Computed values

- TlCu3S2 (space group P63/mmc), element: Tl: r²SCAN, harmonic upper bound over lower bound of the lowest forbidden phonon frequency range (DFT-r2SCAN, 1 if there is none) 1.26, zero-point energy (r2SCAN) 29.6 meV atom⁻¹, harmonic vibrational entropy at 298 K from r2SCAN 255.6 J/(mol K), average vibrational frequency of Tl (r2SCAN) 30 cm^-1, ⟨F⟩_Tl (r²SCAN) 12 N/m, single-axis r.m.s. atomic displacement √⟨u²⟩ of Tl at T = 0 K (r2SCAN meta-GGA) 0.0549 Å; vs experiment: TlCu3S2 (C2/m): standard entropy = 251.8 J/(mol K) (298 K, EMF)
- Rb2NaYF6 (space group I4/m): r²SCAN+rVV10, quasi-harmonic to first order, at constant pressure heat capacity at constant pressure at 300 K (r2SCAN) 236 J/(mol K)
- chalcopyrite LiGaTe2 (space group I-42d): PBEsol direction-averaged CLTE at 300 K 9.265 ppm/K, Grüneisen parameter at 300 K 0.620, isobaric heat capacity Cp at T = 300 K 93.48 J/(mol K), third-law entropy at 298.15 K 154.04 J/(mol K); vs experiment: linear thermal expansion coefficient = 9.8 10⁻⁶/K (chalcopyrite, 303 to 563 K, variable-temperature powder XRD)
- LiScTeSe (space group P3m1): r²SCAN+rVV10, harmonic, at constant volume r2SCAN harmonic phonon heat capacity at 298 K 92.8 J/(mol K)
- ZrTiAl4 (space group P63mc): PET-MAD, by thermodynamic integration melting point predicted by a universal machine-learning interatomic potential 1566 K, melting enthalpy ΔHm from a foundation-model potential 141.0 kJ/mol, ΔV_fus/V from a universal MLIP 6.1 %
- Lu2Fe17 (space group R-3m): PET-OMat, harmonic, on a structure that the potential relaxed and DFT didn't MLIP ratio of the top to the bottom of the first phonon gap (1 if gapless) 1, zero-point energy from a machine-learned potential 35.0 meV atom⁻¹, vibrational contribution to the entropy at T = 298 K (ML potential) 580 J/(mol K)
- Ga3AlP4 (space group P3m1): PET-OMAD-S (machine-learned potential) min. optical phonon freq. at Γ (imag. as negative) 59.36 cm^-1, direction-averaged CLTE at 300 K 5.130 ppm/K, linear thermal expansion coefficient perpendicular to the c axis at 300 K 5.704 ppm/K, c-axis coefficient of thermal expansion (CTE) at 300 K 3.984 ppm/K, Grüneisen parameter at 300 K 0.679, isobaric heat capacity Cp at T = 300 K 173.84 J/(mol K)
- LiReO4 (space group Cmcm), element: Li: a learned potential, harmonic, at constant volume, on a structure that the potential relaxed and DFT didn't constant-volume heat capacity CV at 298 K (MLIP, harmonic approximation) 110.4 J/(mol K)